Computed values

r²SCAN predicts that CaMgSn [P21/m] has an elastic stiffness C46 of 0.6 GPa. EAM (force field) predicts that cubic intermetallic TaAgCu₄ [F4̄3m] has a minimum optical phonon frequency ω_min at the Γ point (imaginary modes negative) of 57.11 1/cm. DD-r²SCANH with spin-orbit coupling predicts that Cu3PSe4 [Pmn21] has a calculated VBM–CBM gap of 0.79 eV. When it is measured, the optical gap is 1.4 eV (at room temperature, by diffuse reflectance, on a powder). HSE gives the (010) surface of HgGeSe [Pmn21] (ending in Hg over Hg, from the bulk band edges) a surface ionization potential (IP) of 4.81 eV. r²SCAN+rVV10 predicts that tetragonal barium tantalum sulfide Ba₂TaS₄ [I4/mmm] has an EFG Vzz (Ba) of -2.63 ×10²¹ V/m², an EFG asymmetry parameter η at the Ba site of 0.00, a Ba quadrupolar coupling constant CQ (absolute value) of 15.0 MHz, a highest nuclear quadrupole resonance frequency of barium of 7.51 MHz, an EFG Vzz (Ta) of 4.49 ×10²¹ V/m² and an EFG asymmetry parameter η at the Ta site of 0.00. r²SCAN+rVV10 predicts that rhombohedral MoS₂(0001) on top of Bi₂MoO₆(100) has a separation work of 0.34 J/m^2, a shortest interfacial contact distance of 2.91 Å and an interface dipole barrier of -0.32 eV. r²SCAN predicts that a neutral molybdenum vacancy in orthorhombic ZrMo₂O₈ (lattice site 2a (0 0.55 0.68), μ_Mo at the Mo-rich limit) has an E_f of 12.11 eV. r²SCAN+rVV10 with HSE06 band edges gives tellurium-site fluorine in tetragonal ordered CdTe₀.₅Se₀.₅ [I4̄2d] (under the most favorable growth conditions for the defect) a formation energy at the VBM for charge state +1 of 0.33 eV and a formation energy at the VBM for charge state -1 of 2.90 eV. r²SCAN+U+rVV10 gives Mn2PdO6 [C2/m] (at 600 K) a κL of 42 W m-1 K-1, an isotopically pure lattice thermal conductivity of 43 W m-1 K-1, a lattice thermal conductivity at a grain size of 100 nm of 26 W m-1 K-1, a thermal diffusivity due to phonons of 12 mm²/s, a CV/V of 3.47 MJ/(m³ K) and an anharmonic phonon linewidth as a percentage of phonon frequency (weighted by heat capacity) of 0.74. r²SCAN+rVV10 with HSE06 band edges predicts that cadmium-site indium in monoclinic Ag₂CdSiTe₂Se₂ [C2] (remark: further charges may be stable) has a transition level (+/-) above Ev of 1.17 eV and a transition level (+/-) below Ec of 0.16 eV. r²SCAN+rVV10 gives CsGa3S5 [P21/c] (at 300 K) an intragranular κ_lat along the a axis (grain size 100 nm) of 0.44 W m-1 K-1, a b-axis κph within one 100 nm crystallite of 0.78 W m-1 K-1 and an intragranular κ_lat along the c axis (grain size 100 nm) of 1.0 W m-1 K-1. r²SCAN predicts that CaMg3Zn8 [P3m1] has an E_f of -0.20 eV per atom. r²SCAN+U gives Cr2(PO4)I [P21/c] an elastic stiffness C46 of -7.6 GPa. r²SCAN predicts that Mg5Al6O14 [P2/m] has an E_f of -3.16 eV per atom. r²SCAN predicts that triclinic TlInBr₂Cl [P1] (remark: doubtful) has a mh* (harmonic average over directions) of 0.893 mₑ. r²SCAN predicts that rhombohedral strontium platinum oxide Sr₂Pt₃O₈ [R3̄m] (temperature: 600 K) has a κL of 9.6 W m-1 K-1, an isotopically pure lattice thermal conductivity of 9.6 W m-1 K-1, a lattice thermal conductivity at a grain size of 100 nm of 6.2 W m-1 K-1, a thermal diffusivity due to phonons of 3.6 mm²/s, a CV/V of 2.68 MJ/(m³ K) and an anharmonic phonon linewidth as a percentage of phonon frequency (weighted by heat capacity) of 1.5.